{"formula": "chalcopyrite silver gallium disulfide", "sg": "I-42d, No. 122", "xc": "BEEF-vdW", "remark": "without LO-TO splitting", "top zone-centre optical mode [1/cm]": 330, "experiment": "highest zone-centre phonon 368.3 cm⁻¹ (E(TO) mode)"}